Computed values

Sc2Si2O7 [P21/c] by first-order quasi-harmonic phonons in HSE06 (with r²SCAN's k-mesh correction) => αL (directional avg., 300 K, HSE06) 3.6 ppm/°C, mean linear thermal expansion coefficient from 300 to 1000 K calculated with HSE06 5.0 ppm/°C, average Grüneisen parameter at room temperature (HSE06) 0.71, thermal pressure coefficient γV at room temperature calculated with HSE06 1.69 MPa/K, HSE06 bulk modulus (Reuss average) at room temperature 154.6 GPa, Cp(300 K) from HSE06 183 J/(mol K); vs measured: Sc2Si2O7 (C2/m): linear thermal expansion coefficient = 5.37 10⁻⁶/K (ceramic, 298 to 1723 K)
InO (indium monoxide) [I4/mmm, No. 139] by first-order quasi-harmonic phonons in HSE06 (with r²SCAN's k-mesh correction) => αL (directional avg., 300 K, HSE06) 6.9 ppm/°C, mean linear thermal expansion coefficient from 300 to 1000 K calculated with HSE06 8.1 ppm/°C, average Grüneisen parameter at room temperature (HSE06) 1.04, thermal pressure coefficient γV at room temperature calculated with HSE06 1.97 MPa/K, HSE06 bulk modulus (Reuss average) at room temperature 94.3 GPa, Cp(300 K) from HSE06 42.0 J/(mol K)
Ca3Mg2O2N2 [R-3m, No. 166] by first-order quasi-harmonic phonons in HSE06 (with r²SCAN's k-mesh correction) => αL (directional avg., 300 K, HSE06) 12.1 ppm/°C, mean linear thermal expansion coefficient from 300 to 1000 K calculated with HSE06 13.7 ppm/°C, average Grüneisen parameter at room temperature (HSE06) 1.58, thermal pressure coefficient γV at room temperature calculated with HSE06 3.93 MPa/K, HSE06 bulk modulus (Reuss average) at room temperature 105.8 GPa, Cp(300 K) from HSE06 185.4 J/(mol K)
delafossite CuAlO2 [R-3m] by first-order quasi-harmonic phonons in HSE06 (with r²SCAN's k-mesh correction) => αL (directional avg., 300 K, HSE06) 6.2 ppm/°C, mean linear thermal expansion coefficient from 300 to 1000 K calculated with HSE06 8.2 ppm/°C, average Grüneisen parameter at room temperature (HSE06) 1.09, thermal pressure coefficient γV at room temperature calculated with HSE06 3.20 MPa/K, HSE06 bulk modulus (Reuss average) at room temperature 169.7 GPa, Cp(300 K) from HSE06 71.2 J/(mol K); vs measured: linear thermal expansion coefficient = 11 10⁻⁶/K (delafossite, along a), bulk modulus = 200 GPa (high-pressure X-ray diffraction)
La2YSi6N11 [P4bm] by first-order quasi-harmonic phonons in HSE06 (with r²SCAN's k-mesh correction) => αL (directional avg., 300 K, HSE06) 3.3 ppm/°C, mean linear thermal expansion coefficient from 300 to 1000 K calculated with HSE06 4.6 ppm/°C, average Grüneisen parameter at room temperature (HSE06) 0.73, thermal pressure coefficient γV at room temperature calculated with HSE06 1.53 MPa/K, HSE06 bulk modulus (Reuss average) at room temperature 153.4 GPa, Cp(300 K) from HSE06 310 J/(mol K)
γ-dicalcium silicate (Ca2SiO4) by first-order quasi-harmonic phonons in HSE06 (with r²SCAN's k-mesh correction) => αL (directional avg., 300 K, HSE06) 8.7 ppm/°C, mean linear thermal expansion coefficient from 300 to 1000 K calculated with HSE06 10.2 ppm/°C, average Grüneisen parameter at room temperature (HSE06) 1.11, thermal pressure coefficient γV at room temperature calculated with HSE06 2.39 MPa/K, HSE06 bulk modulus (Reuss average) at room temperature 89.8 GPa, Cp(300 K) from HSE06 126.7 J/(mol K); vs measured: heat capacity = 126.7 J/(mol K) (γ (olivine), 298 K); Ca2SiO4 (P21/c): bulk modulus = 103 GPa (powder); Ca2SiO4 (β, P21/c): linear thermal expansion coefficient = 14.4 10⁻⁶/K (298 to 1273 K)
TiMoB2 [Amm2, No. 38] by first-order quasi-harmonic phonons in HSE06 (with r²SCAN's k-mesh correction) => αL (directional avg., 300 K, HSE06) 4.8 ppm/°C, mean linear thermal expansion coefficient from 300 to 1000 K calculated with HSE06 6.2 ppm/°C, average Grüneisen parameter at room temperature (HSE06) 1.45, thermal pressure coefficient γV at room temperature calculated with HSE06 4.09 MPa/K, HSE06 bulk modulus (Reuss average) at room temperature 280.5 GPa, Cp(300 K) from HSE06 69.6 J/(mol K)
titanium aluminum carbide 312 MAX phase (Ti3AlC2) by first-order quasi-harmonic phonons in HSE06 (with r²SCAN's k-mesh correction) => αL (directional avg., 300 K, HSE06) 6.1 ppm/°C, mean linear thermal expansion coefficient from 300 to 1000 K calculated with HSE06 7.4 ppm/°C, average Grüneisen parameter at room temperature (HSE06) 1.28, thermal pressure coefficient γV at room temperature calculated with HSE06 3.12 MPa/K, HSE06 bulk modulus (Reuss average) at room temperature 168.3 GPa, Cp(300 K) from HSE06 111.6 J/(mol K); vs measured: linear thermal expansion coefficient = 9 10⁻⁶/K (polycrystal, 298 to 1473 K), bulk modulus = 156 GPa (MAX phase)
ordered MgSe0.2S0.8 [R3m, No. 160] by first-order quasi-harmonic phonons in HSE06+D3 (with r²SCAN's k-mesh correction) => αL (directional avg., 300 K, HSE06) 13.8 ppm/°C, mean linear thermal expansion coefficient from 300 to 1000 K calculated with HSE06 14.9 ppm/°C, average Grüneisen parameter at room temperature (HSE06) 1.61, thermal pressure coefficient γV at room temperature calculated with HSE06 3.42 MPa/K, HSE06 bulk modulus (Reuss average) at room temperature 80.4 GPa, Cp(300 K) from HSE06 45.4 J/(mol K)
ordered Cd0.2Zn0.8Se0.8S0.2 [Imm2, No. 44] by first-order quasi-harmonic phonons in HSE06 (with r²SCAN's k-mesh correction) => αL (directional avg., 300 K, HSE06) 7.3 ppm/°C, mean linear thermal expansion coefficient from 300 to 1000 K calculated with HSE06 7.8 ppm/°C, average Grüneisen parameter at room temperature (HSE06) 0.80, thermal pressure coefficient γV at room temperature calculated with HSE06 1.32 MPa/K, HSE06 bulk modulus (Reuss average) at room temperature 59.8 GPa, Cp(300 K) from HSE06 47.4 J/(mol K)
beta-FeP4 [C2/c] by first-order quasi-harmonic phonons in HSE06 (with r²SCAN's k-mesh correction) => αL (directional avg., 300 K, HSE06) 5.8 ppm/°C, mean linear thermal expansion coefficient from 300 to 1000 K calculated with HSE06 7.0 ppm/°C, average Grüneisen parameter at room temperature (HSE06) 1.09, thermal pressure coefficient γV at room temperature calculated with HSE06 2.46 MPa/K, HSE06 bulk modulus (Reuss average) at room temperature 139.3 GPa, Cp(300 K) from HSE06 98.5 J/(mol K)
MgHfO3 [R-3] by first-order quasi-harmonic phonons in HSE06 (with r²SCAN's k-mesh correction) => αL (directional avg., 300 K, HSE06) 8.1 ppm/°C, mean linear thermal expansion coefficient from 300 to 1000 K calculated with HSE06 9.63 ppm/°C, average Grüneisen parameter at room temperature (HSE06) 1.34, thermal pressure coefficient γV at room temperature calculated with HSE06 3.69 MPa/K, HSE06 bulk modulus (Reuss average) at room temperature 150.1 GPa, Cp(300 K) from HSE06 96.5 J/(mol K)
CoAlO3 [R3c, No. 161] by first-order quasi-harmonic phonons in HSE06 (with r²SCAN's k-mesh correction) => αL (directional avg., 300 K, HSE06) 4.8 ppm/°C, mean linear thermal expansion coefficient from 300 to 1000 K calculated with HSE06 6.8 ppm/°C, average Grüneisen parameter at room temperature (HSE06) 1.21, thermal pressure coefficient γV at room temperature calculated with HSE06 3.77 MPa/K, HSE06 bulk modulus (Reuss average) at room temperature 259.1 GPa, Cp(300 K) from HSE06 80.0 J/(mol K)
SmPdSb2 [P4/nmm, No. 129] by first-order quasi-harmonic phonons in HSE06 (with r²SCAN's k-mesh correction) => αL (directional avg., 300 K, HSE06) 13.51 ppm/°C, mean linear thermal expansion coefficient from 300 to 1000 K calculated with HSE06 13.6 ppm/°C, average Grüneisen parameter at room temperature (HSE06) 1.74, thermal pressure coefficient γV at room temperature calculated with HSE06 2.96 MPa/K, HSE06 bulk modulus (Reuss average) at room temperature 70.4 GPa, Cp(300 K) from HSE06 100.8 J/(mol K)
Nb3AsTe3 [P63/m, No. 176] by first-order quasi-harmonic phonons in HSE06 (with r²SCAN's k-mesh correction) => αL (directional avg., 300 K, HSE06) 8.9 ppm/°C, mean linear thermal expansion coefficient from 300 to 1000 K calculated with HSE06 9.4 ppm/°C, average Grüneisen parameter at room temperature (HSE06) 1.25, thermal pressure coefficient γV at room temperature calculated with HSE06 2.07 MPa/K, HSE06 bulk modulus (Reuss average) at room temperature 75.4 GPa, Cp(300 K) from HSE06 168.0 J/(mol K)
SrIn2O4 [Pnma] by first-order quasi-harmonic phonons in HSE06 (with r²SCAN's k-mesh correction) => αL (directional avg., 300 K, HSE06) 9.6 ppm/°C, mean linear thermal expansion coefficient from 300 to 1000 K calculated with HSE06 10.8 ppm/°C, average Grüneisen parameter at room temperature (HSE06) 1.59, thermal pressure coefficient γV at room temperature calculated with HSE06 4.09 MPa/K, HSE06 bulk modulus (Reuss average) at room temperature 139.4 GPa, Cp(300 K) from HSE06 147.0 J/(mol K)